Crystal & Space group & System & observed & Theory & Remark & Result \\
\hline
orthorhombic Ca8Rh3Pt2 & #65 & - & - & r2SCAN meta-GGA & - & reflectivity at 450 nm 44 %; reflectivity at 550 nm 55 %; reflectivity at 633 nm 56 %; reflectivity at 650 nm 57 % \\
ZnGa(HPO4)(PO4)·2H2O & P21 & (001) surface & - & r2SCAN+rVV10 & - & VBM depth below vacuum 8.17 eV \\
hexagonal Sr6GaN5(10-11) surface & #193 & Sr termination above N, Sr and SrN, from the bulk band edges & - & r2SCAN meta-GGA & - & surface electron affinity (EA) 1.91 eV \\
monoclinic LaPd3Au9 & #12 & - & - & r2SCAN meta-GGA & - & intraband plasma frequency 4.22 eV; rms Fermi velocity ⟨v_F²⟩^(1/2) 6.44 ×10⁵ m/s; resistivity–mean free path product (ρλ) 18.6 ×10⁻¹⁶ Ω m²; minimum unscreened plasma frequency 3.56 eV; highest plasma frequency ωp in any direction 4.61 eV; resistivity–mean free path product along the best axis 15.8 ×10⁻¹⁶ Ω m² \\
cubic Cs4SnGe3Br12 & #229 & - & - & r2SCAN+rVV10 shifted to the HSE06 gap & - & long-wavelength limit of the optical refractive index n∞ 2.64; electronic dielectric constant 6.96; n(589 nm) 2.82; direct absorption onset at α = 1 μm⁻¹ 0.81 eV; calculated excess of the optical onset over the energy gap 0.04 eV; direct absorption onset at α = 10 μm⁻¹ 1.88 eV \\
orthorhombic Er2S3 & #62 & - & Er2S3 (P21/m): volume = 22.95 Å³/atom (diffraction) & r2SCAN meta-GGA & - & mean atomic volume 20.9 Å^3/atom \\
monoclinic Pb4SnS4Se & #8 & - & - & r2SCAN meta-GGA & doubtful & electron effective mass m* 0.16 m₀ \\
Cr2O3 (10-11)/HfGeO4 (001) heterojunction & - & - & - & r2SCAN+rVV10 with HSE06 band edges & - & VBO (film − the substrate) 1.73 eV; CBO (film − the substrate) 0.03 eV \\